DFT results

Ca1 F1 Sb1 Te2 [P4/nmm] | r2SCAN+rVV10 (remark: has imaginary modes; may be too low, without LO-TO splitting) | maximum phonon wavenumber: 308 cm-1
Ag3 O4 P1 [C2/c] | r2SCAN | static k value: 9
(SiO2)0.78(Al2O3)0.22 glass | r2SCAN+rVV10 (remark: a learned potential made the glass) | average Born effective charge of Al: 2.67 e | average Born effective charge of O: -1.64 e | average Born effective charge of Si: 3.16 e
Fe3 Rh1 Si4 [R3] | HSE12s (remark: doubtful) | volume per atom: 13 Å^3/atom
Cu1 Sr1 [Pm-3m] | PBEsol | calculated bandgap energy: 0.0 eV
Sc12 Y1 Zr5 [C2/m] | r2SCAN | volume magnetization μ_0M: 0.081 T | spin polarization of the density of states at the Fermi level: -4 %
Ir1 Mg1 Rh1 V1 [F-43m] | r2SCAN | first-neighbor distance r(Mg–Ir): 2.63 Å | first-neighbor distance r(Mg–Rh): 2.63 Å | first-neighbor distance r(V–Rh): 2.63 Å
Ca1 Ga2 Pt1 (021) [Cmcm], top layer Ca, then Ga | r2SCAN | outward displacement of the outermost Ca atoms relative to the slab centre: -0.09 Å
vertical BiOBr/WSi2N4 heterostructure of monolayers | r2SCAN+rVV10 | E_b: 15.81 meV Å⁻² | interfacial distance: 3.386 Å | interface dipole energy: 0.027 eV
Pd1 Sn4 [Ccce] | r2SCAN | pressure shift rate of the highest-frequency vibrational mode: 5.4 cm-1/GPa | Grüneisen parameter of the highest-frequency mode: 2.20 | min. Grüneisen γ (modes ≥ 50 cm-1): 1.0 | bulk modulus (K): 65 GPa; vs experiment: bulk modulus 89 GPa (powder)
MgLa2CoCd [P4/mmm] | PBEsol+DMFT | maximum long-time d-shell magnetic moment in the paramagnetic phase: 0.088 μB | highest instantaneous on-site magnetic moment of the d electrons: 1.346 μB | ratio of the quasiparticle effective mass to the band mass: 1.063
O7 Pt2 Y2 [Fd-3m] | HSE06 | calculated lowest direct bandgap: 3.65 eV | volumetric mass density: 8.66 g/cc | formation energy with respect to competing phases: -136 meV per atom
Co3 Fe4 [R-3m] | r2SCAN | avg. Bader charge (Fe): 0.17 e | avg. Bader charge (Co): -0.23 e
ZrOS(110) [P2_13] covered by Mg2NF(101) [I4_1/amd], fit 2 | r2SCAN+rVV10 with HSE06 band edges | valence band offset E_v(film) − E_v(substrate): 0.923 eV | conduction band offset E_c(film) − E_c(substrate): 1.11 eV
Pb1 Th7 [Fm-3m] | r2SCAN | L*: 89 | redness (a*): 0.00 | CIELAB yellow-blue coordinate b*: 1 | chroma C*: 1
Ce2(CN2)NCl [Cmmm], at 300 K | r2SCAN | lattice thermal conductivity (k_L): 3.1 W/m·K | isotopically pure κ_ph: 3.1 W/m·K | phonon thermal conductivity for a grain size of 100 nm: 2.4 W/m·K | lattice heat diffusivity: 1.7 mm²/s | isochoric volumetric heat capacity: 1.85 MJ/(m³ K) | specific-heat-weighted anharmonic phonon linewidth in percent of frequency: 2.2